Formula, Symmetry, System, Method, Result, experiment
Ge4Se3S, P-1, S vacancy, r2SCAN+rVV10 with HSE06 band edges, unpaired electron number in the q = +2 state 0.00; unpaired electron number in the q = 0 state 0.00; unpaired electron number in the q = -1 state 1; unpaired electron number in the q = -2 state 0.00, -
PdPtZn, Cmmm, -, r2SCAN meta-GGA, ρλ along the worst axis 10.3 ×10⁻¹⁶ Ω m², -
AgAuF3, P2_1/c, -, r2SCAN meta-GGA, mean Bader basin volume V_Bader of Ag 17.9 Å³; mean Bader basin volume V_Bader of Au 17.7 Å³; mean Bader basin volume V_Bader of F 12.7 Å³, -
SnCl2, C2/m, -, HSE06 hybrid DFT, calculated energy band gap 2.8 eV, SnCl2 (Pnma): band gap 3.9 eV
NbBe12, Fm-3c, -, the RPA on formation and cohesion (on r2SCAN's orbitals), E_coh (RPA) 3.54 eV/atom; RPA formation energy -0.06 eV/atom, NbBe12 (I4/mmm): formation enthalpy -29.8 kcal/mol (298 K)
CuNbO3, P2_1/c, -, HSE06 + SOC, undoped electrical conductivity over relaxation time at 900 K 0.00021 ×10¹⁸ per Ω m s, -
CrCo2Ir, Cmcm, -, r2SCAN meta-GGA, elastic constant C44 114 GPa; elastic constant C55 99.3 GPa; elastic constant C66 112 GPa, -
Sr5O2(AsO3)(AsO4), P1, ion: Mn2+, "a hybrid's calculation of manganese's light (HSE06 ΔSCF on r2SCAN+U's structure, scaled to measurement)", Eem(Mn²⁺) 1.91 eV, -
CaRhZnGa2, I-4m2, -, r2SCAN meta-GGA, bandwidth of hyperbolic dispersion 0.00 eV; mean imaginary part of the interband dielectric function from 800 to 2500 nm 37, -
Nb4Fe5Sb4, P-43m, "j: 0.3, double counting: fixed, bands: r2scan, kelvin: 600", "r2SCAN+DMFT at 600 K with J = 0.3 eV and a fixed double counting, paramagnetic", band gap of the paramagnetic state from DMFT 0.0 eV; largest long-lived local moment of the paramagnet along a single axis from dynamical mean-field theory 1.40 Bohr magnetons; highest DMFT-calculated instantaneous local moment along the quantization axis 1.87 Bohr magnetons, -
MnFe2Ni8, C2/m, -, PBEsol+DMFT, largest paramagnetic-state d-shell local moment at long times 3.355 Bohr magnetons; max. instantaneous d moment 3.554 Bohr magnetons, -
Pd5GaAs, P4/mmm, -, r2SCAN meta-GGA, mean atomic volume 15 Å^3/atom, -
La6C2NF3, C2/m, -, r2SCAN meta-GGA, L* (CIELAB colour) 51; a* 1; CIE 1976 b* coordinate 1; C*ab 1, -
BaFeSeO6, P312, cell parameters taken from BaFeTeO6, DFT (PBEsol), frequency of the lowest Γ-point optical mode (negative values denote imaginary frequencies) 79.89 cm⁻¹, -
Sr3MgIr2O9, P-3m1, -, r2SCAN meta-GGA, elastic constant C11 267 GPa; elastic constant C12 102 GPa; elastic constant C13 107 GPa; elastic constant C33 267 GPa; elastic constant C44 88.7 GPa; elastic constant C14 -7.3 GPa, -
SrHgF4, P4/mmm, -, r2SCAN meta-GGA, calculated energy band gap 3.0 eV, -